Computed values

Crystal & Space group & System & Method & Remark & Result & observed \\
\hline
Ga2 P1 Sb1 & P$\bar{4}$m2, no. 115 & on the lattice of In2PSb & PBE0 & doubtful: the run may have ended in a false, metastable or unconverged electronic or spin state & calculated smallest direct gap 0.559 eV & - \\
Ge1 Ir3 Ni3 Si2 & P$\bar{6}$, no. 174 & - & PET-OMat-S (machine-learned potential) & - & Voigt–Reuss–Hill shear modulus 71.30 GPa; Young's modulus E in the Hill approximation 193.1 GPa; elastic tensor component C$_{11}$ 284.9 GPa; elastic tensor component C$_{12}$ 170.3 GPa; elastic tensor component C$_{13}$ 190.0 GPa; elastic tensor component C$_{33}$ 319.8 GPa & - \\
GaP, doped with 10^19.8 cm⁻³ Be, grown at 800 °C with anion share 0.55 & - & - & r²SCAN & - & log10 of the hole concentration in cm⁻³ 19.80; log₁₀ solid solubility (cm⁻³) 19.84; thermodynamic supersaturation -0.0170 eV & - \\
CaAl2S4 & Fd-3m & - & r²SCAN+rVV10 & - & density 2.53 g/cc; decomposition energy ΔE$_d$ (compound minus competing phases) 193 meV atom⁻¹; atomisation energy per atom 4.60 eV atom⁻¹ & - \\
W4Nb & R-3m & - & PET-OMAD-S (machine-learned potential) & - & minimum optical phonon frequency ω$_{min}$ at the Γ point (imaginary modes negative) 153.3 1/cm & - \\
Cu1 Ru1 Ti2 & P4/mmm, no. 123 & - & PBEsol & - & minimum optical phonon frequency ω$_{min}$ at the Γ point (imaginary modes negative) 146.6 1/cm & - \\
F6 Fe1 Hg3 & R$\bar{3}$, no. 148 & - & r²SCAN+U & - & maximum atomic magnetic moment μ$_{max}$ 4.02 μB; saturation magnetisation μ_0M_s 0.00 T; energy advantage of parallel spin alignment over the best alternative arrangement -2 meV per magnetic atom & - \\
Mn2 Ru4 Sn1 V1 & P4/mmm, no. 123 & - & r2SCAN & - & modulus of elasticity in shear 109 GPa; E 281 GPa & - \\
I2 O4 Si1 Sr3 & C2/c, no. 15 & - & PBE & - & E$_f$ -2.64 eV atom⁻¹ & - \\
Ge1 Ni1 Th1 & P6$_3$mc, no. 186 & - & PBE & - & E$_f$ -0.78 eV atom⁻¹ & - \\
Mg1 O2 Zn1 & P$\bar{4}$m2, no. 115 & -0.8% biaxial strain in the (100) plane & PW91 & - & effective mass of electrons 0.26 m_e & - \\
C2 Li1 N4 Sc1 & C2/m, no. 12 & - & rev-vdW-DF2 & - & density 2.43 g/cc; decomposition energy ΔE$_d$ (compound minus competing phases) -21 meV atom⁻¹ & - \\
O3 Pa1 Tl1 & Pm$\bar{3}$m, no. 221 & - & r2SCAN & - & modulus of elasticity in shear 61 GPa; E 161 GPa & - \\
Lu1 S2 Tl1 & R$\bar{3}$m, no. 166 & - & r2SCAN & - & E$_f$ -1.68 eV atom⁻¹ & - \\
PTO & P4mm, no. 99 & +0.75% biaxial strain in the (001) plane & PBEsol & - & minimum optical phonon frequency ω$_{min}$ at the Γ point (imaginary modes negative) 79.72 1/cm & - \\
Ca2 F7 Y1 & C2, no. 5 & site: Ca1 & an estimate of Ce³⁺'s light (PBEsol ΔSCF and a learned potential's force constants, scaled to measurement) & - & est. Ce(III) 5d-to-4f transition energy in emission 3.79 eV & - \\
F4 Mn1 Ni1 & P2$_1$2$_1$2, no. 18 & - & r²SCAN+U & - & maximum atomic magnetic moment μ$_{max}$ 4.24 μB; saturation magnetisation μ_0M_s 0.00 T; energy advantage of parallel spin alignment over the best alternative arrangement -23 meV per magnetic atom & - \\
RbAsH2 & Pc & - & at 0 K, PBEsol & - & max. clamped EO coefficient r$_{ij}$ 12.12 pm/V; largest product of refractive index cubed and clamped Pockels coefficient 122.9 pm/V; largest clamped electro-optic figure of merit n³r/ε with ε along the field 9.54 pm/V & - \\
Ag1 Cl6 Nb1 & R$\bar{3}$, no. 148 & - & HSE06 & - & calculated band gap 2.47 eV & - \\
Ba2 Br1 P1 & R$\bar{3}$m, no. 166 & gap: G0W0, wavelength: 450, thickness: 500 & r²SCAN+rVV10 with independent particles and G0W0's gap, at long wavelengths & - & independent-particle refractive index in the long-wavelength limit 2.24; Δn(ω→0) in the IPA 0.019 & - \\
Al1 Cu1 Pt2 & P3m1, no. 156 & - & r2SCAN & - & Debye temperature Θ$_D$ from the average sound velocity 314.0 K & - \\
vacancy-ordered double perovskite Rb2SnBr6 & Fm-3m & - & rev-vdW-DF2 & - & V/N 33.5 Å3/atom & - \\
CoAsP2 & Immm & - & r2SCAN & - & density 5.34 g/cc; decomposition energy ΔE$_d$ (compound minus competing phases) 46 meV atom⁻¹; atomisation energy per atom 3.98 eV atom⁻¹; density of states at the Fermi energy 0.01 per eV per atom & - \\
Al1 In1 P2 & P$\bar{4}$m2, no. 115 & -1.2% uniaxial strain along [100] & PBEsol & - & calculated band gap 1.40 eV & Al0.5In0.5P (alloy, F-43m): smallest direct gap = 2.61 eV (film, 6e+17 carriers per cm³, p-type cladding layer in laser structure, photoreflectance) \\
Ac1 Nb1 O6 Ra2 & C2/m, no. 12 & - & DD-r²SCANH with spin-orbit coupling & - & calculated band gap 5.27 eV & - \\
Dy1 N2 W1 & C2/m, no. 12 & - & PET-OMat & - & thermal pressure coefficient at 300 K from a machine-learning potential 3.96 MPa/K & - \\
CsCl-type PdCu & - & - & MACE-MPA-0 (machine-learned potential) & - & Voigt–Reuss–Hill shear modulus 44.55 GPa; Young's modulus E in the Hill approximation 121.2 GPa; elastic tensor component C$_{11}$ 160.9 GPa; elastic tensor component C$_{12}$ 135.3 GPa; elastic tensor component C$_{44}$ 95.64 GPa; VRH Poisson's ratio 0.360 & - \\
Au1 Si1 Th1 & P$\bar{6}$m2, no. 187 & - & PBEsol with the coupling to phonons & - & electronic specific heat coefficient γ 16.75 mJ/(mol K²) & - \\
GaSb (dopant: Zn, doping density: 10^18/cm³, growth: 700 °C at anion share 1) & - & - & r²SCAN & - & log10 of the hole concentration in cm⁻³ 18.08; E$_A$ − E$_V$ 0.0106 eV; log₁₀ solid solubility (cm⁻³) 20.84; thermodynamic supersaturation -1.16 eV & - \\
L12 LaPd$_3$ & Pm$\bar{3}$m, no. 221 & -2.4% biaxial strain in the (001) plane & PET-OMAD-S (machine-learned potential) & - & V/N 17.5 Å3/atom & unstrained LaPd3 (Pm-3m): volume = 18.89 Å³/atom (diffraction) \\
Al1 Ba4 Si3 & C2/m, no. 12 & - & r2SCAN & - & V/N 33.3 Å3/atom & - \\
vanadium(III) oxyfluoride & Cmmm, no. 65 & - & r²SCAN+rVV10 & - & V/N 10.8 Å3/atom & - \\